Calculated properties

Compound & Symmetry & Case & Method & Result & experiment \\
\hline
NiO & P-3m1 & - & r2SCAN+U & bulk elastic modulus 166 GPa & NiO (low-pressure distorted rock salt, Fm-3m): bulk modulus = 192 GPa (powder, 295 K, synchrotron XRD in diamond anvil cell) \\
Sr₄BiSbO & I4mm, #107 & - & HSE06+SOC & ratio of a-axis electrical conductivity to relaxation time at 600 K without doping 8.8e-05 ×10¹⁸ per Ω m s; ratio of a-axis electrical conductivity to relaxation time at 900 K without doping 0.0059 ×10¹⁸ per Ω m s; intrinsic c-axis conductivity normalised by the relaxation time τ at 600 K 1.7e-05 ×10¹⁸ per Ω m s; intrinsic c-axis conductivity normalised by the relaxation time τ at 900 K 0.0013 ×10¹⁸ per Ω m s & - \\
intermetallic Zr₅Pb₃ & P6₃/mcm, #193 & - & r²SCAN & volume 24 Å^3/atom & volume = 23.04 Å³/atom (diffraction) \\
La₂InGe₂ (lanthanum indium germanide) & P4/mbm, #127 & (211) slab & r2SCAN+rVV10 & specific surface energy 1.0 J m⁻² & - \\